TlNO$_2$ in P3$_1$, No. 144 by PBEsol -> volume 19 Å³/atom
MgCdIn in P4mm by r2SCAN -> volume 23 Å³/atom
CrP2 in C2/m by r²SCAN+rVV10 -> volume 12 Å³/atom
NaCN$_2$H in Pbcm, No. 57 by r2SCAN -> volume 12 Å³/atom; vs measured: volume 11.86 Å³/atom (diffraction)
Sn$_7$S$_8$ in Fm$\bar{3}$m, No. 225 by r²SCAN+rVV10 -> volume 25 Å³/atom
Ti$_2$CN in P4/mmm, No. 123 by r2SCAN -> volume 10 Å³/atom
Li$_2$CoFe$_3$O$_6$ in P1, No. 1 by r²SCAN+U -> volume 9 Å³/atom
Pb$_3$Hg$_2$Br$_6$ in C2/m, No. 12 by r²SCAN+rVV10 -> volume 31 Å³/atom
ZrBe2As in P4/nmm by r2SCAN -> volume 15 Å³/atom
LaNiC$_2$ in Amm2, No. 38 by r²SCAN+rVV10 -> volume 14 Å³/atom
calcium ferrite-type NaAlGeO$_4$ by r2SCAN -> volume 9 Å³/atom
NiMnO(AsO$_4$) in C2/c, No. 15 by PBE+U -> volume 12 Å³/atom
K$_2$CuTaSe$_4$ in Fddd, No. 70 by r²SCAN+rVV10 -> volume 28 Å³/atom; vs measured: volume 28.92 Å³/atom (293 K, diffraction)
LaDy$_3$V$_4$O$_{16}$ in P$\bar{4}$m2, No. 115 by r2SCAN -> volume 14 Å³/atom
Ca$_3$BiBr$_3$ in Pm$\bar{3}$m, No. 221 by r²SCAN+rVV10 -> volume 33 Å³/atom
LiMn$_6$Ga$_2$Sn$_4$ in P6/mmm, No. 191 by r2SCAN -> volume 18 Å³/atom